crystal & space group & system & functional & remark & result & experimental value \\
\hline
rhodium sesquioxide(II) & - & - & r²SCAN + SOC & The undoped crystal's own electrons and holes change the coefficient by 10 μV/K or more up to 10¹⁸ per cm³ at 600 K and up to 10¹⁹ at 900 K, and the second set's often at heavier doping and lower temperature too. Those values, of which some even have their sign reversed, hang on the gap, and on giving electrons and holes the same relaxation time. r2SCAN usually makes a gap too narrow. HSE06 gives these bands a gap of 2.53 eV & S (undoped, 600 K) -452 uV/K; S (undoped, 900 K) -348 uV/K & - \\
amorphous Be0.9Si0.1O1.1 on 4H-SiC & - & - & r²SCAN with hybrid band edges & a learned potential made the glass; this method failed a lab check: barrier for electrons & conduction band offset (Be0.9Si0.1O1.1 relative to 4H-SiC) 2.287 eV & - \\
I41md NbP(001) on Fm-3m Cs2PbCl6(100) & - & - & r²SCAN+rVV10 with HSE06 band edges & this method failed a lab check: a barrier's change between two metals on one substrate & p-type SBH 2.57 eV & - \\
Sc2InAl2 & P4/mbm, no. 127 & - & r²SCAN & - & Drude plasma frequency 2.86 eV; √⟨v_F²⟩ 4.49 ×10⁵ m/s; product of electrical resistivity ρ and carrier mean free path λ 28.4 ×10⁻¹⁶ Ω m²; minimum plasma frequency 2.51 eV; max. plasma freq. 3.47 eV; figure of merit ρλ along the optimal transport axis 20.3 ×10⁻¹⁶ Ω m² & - \\
SrZnF6 & P-1, no. 2 & - & r²SCAN & - & me* (14° from [100]) 1.4 m0; electron effective mass at 21° from the b axis 3.8 m0; electron effective mass at 21° from the normal to the ab plane 22 m0 & - \\
alpha-aluminium oxide & - & Y-on-Al substitution complexed with a Ti-on-Al substitution & r²SCAN & - & pair binding energy (Ti_Al^{•} + Y_Al^{•} → (Ti_Al-Y_Al)^{••}, energy released on pairing) -0.14 eV; pair binding energy (Ti_Al^{•} + Y_Al^{×} → (Ti_Al-Y_Al)^{•}, energy released on pairing) 0.21 eV; pair binding energy (Ti_Al^{×} + Y_Al^{×} → (Ti_Al-Y_Al)^{×}, energy released on pairing) 0.09 eV; pair binding energy (Ti_Al′ + Y_Al^{×} → (Ti_Al-Y_Al)′, energy released on pairing) 0.35 eV & - \\
KCr5S8 & C2/m & - & r²SCAN & - & shear modulus 39.1 GPa; Young's modulus (Y) 96.7 GPa; Poisson coefficient 0.24; theoretical density 3.55 g/cm3; B 59.4 GPa; universal anisotropic index 0.46 & - \\
PbTiO3(100) (Pm-3m) deposited on BeO(10-10) (P63mc) & - & - & r²SCAN+rVV10 & - & ideal work of separation (W_sep) 1.39 J m-2; minimum interfacial distance 1.59 Å; interface dipole potential -1.07 eV & - \\
AgCd2AlSe4 & I-42m & neutral Ag vacancy, Ag-rich & r²SCAN+rVV10 & - & unrelaxed defect formation energy 1.32 eV & - \\
TaP(001) (I41md) deposited on TaSb2(20-1) (C2/m) & - & - & r²SCAN+rVV10 & - & minimum interfacial distance 2.64 Å & - \\
La3Mg3PtAu2 & P-62m, no. 189 & - & r²SCAN & - & heat of formation -0.78 eV per atom & - \\
Kr (krypton) & P63/mmc, no. 194 & uniaxial [1-100] strain of -1% & r²SCAN & doubtful & mh* (harmonic average over directions) 3.139 m0 & - \\
ZrNb4Ru5 & P4/mmm, no. 123 & - & r²SCAN & - & heat of formation -0.31 eV per atom & - \\
cubic perovskite strontium ferrate(IV) & - & - & r²SCAN & - & distance between the nearest iron and oxygen atoms 1.91 Å; distance between the nearest strontium and oxygen atoms 2.71 Å & - \\
Dy5Tl3 & P63/mcm, no. 193 & - & r²SCAN & - & number of electrons in occupied 5d states per Dy atom 1.9; occupied Dy 5d band center relative to the Fermi level -1.31 eV; number of electrons in occupied 6s states per Tl atom 1.3; occupied Tl 6s band center relative to the Fermi level -6.70 eV; number of electrons in occupied 6p states per Tl atom 2.5; occupied Tl 6p band center relative to the Fermi level -1.34 eV & - \\
CrGeTe3 & R-3 & - & r²SCAN+rVV10 & - & vibrational free energy at 50 K 25 meV atom⁻¹; vibrational free energy at 100 K 20 meV atom⁻¹; vibrational free energy at 200 K -4 meV atom⁻¹; vibrational free energy at 298 K -39 meV atom⁻¹; vibrational free energy at 600 K -190 meV atom⁻¹; vibrational free energy at 1000 K -450 meV atom⁻¹ & - \\
LiTl4Pa3Se8 & R-3m, no. 166 & - & r²SCAN+rVV10 & - & average Bader charge of Li 0.91 e; average Bader charge of Tl 0.55 e; average Bader charge of Pa 2.00 e; average Bader charge of Se -1.14 e & - \\
Fe(111) (Im-3m) deposited on Rb2SnCl6(111) (Fm-3m) & - & - & r²SCAN+rVV10 & this method failed a lab check: work of separation & ideal work of separation (W_sep) 1.41 J m-2 & - \\
EuPS3 & P21/c, no. 14 & - & r²SCAN & - & volume 23.4 Å^3/atom & volume 23.32 Å³/atom (diffraction) \\
YInSe3 & P3m1, no. 156 & absolute temperature 300 K & r²SCAN+rVV10 & - & intragranular κ_lat along the a axis (grain size 100 nm) 5.2 W m⁻¹ K⁻¹; intragranular κ_lat along the b axis (grain size 100 nm) 5.2 W m⁻¹ K⁻¹; intragrain lattice thermal conductivity along c for a grain size of 100 nm 0.70 W m⁻¹ K⁻¹ & - \\
RbLi2I2Br & Imm2, no. 44 & - & r²SCAN+rVV10, an upper bound & - & energy gain from the polar distortion 14.5 meV atom⁻¹; polarization switching barrier 15.2 meV atom⁻¹ & - \\
TiRuRhMg & F-43m, no. 216 & - & PET-MAD-S 1.6 (machine-learned potential) & - & longitudinal sound velocity vl (polycrystalline) 5.697 km/s; transverse wave speed cT in a polycrystalline solid 3.148 km/s; elastic Debye temperature θD 428.3 K & - \\
ScPaCl6 & C2/m, no. 12 & - & r²SCAN+rVV10 & - & electric field gradient Vzz at Sc 4.03 ×10²¹ V/m²; Sc quadrupolar asymmetry parameter ηQ 0.24; size of the Sc NMR quadrupolar coupling CQ 21.5 MHz; position of the highest-frequency peak in the scandium NQR spectrum 4.57 MHz & - \\
CsAlS2 & C2/c & - & PBEsol+D3(BJ) & - & mh* (harmonic average over directions) 2.009 m0 & - \\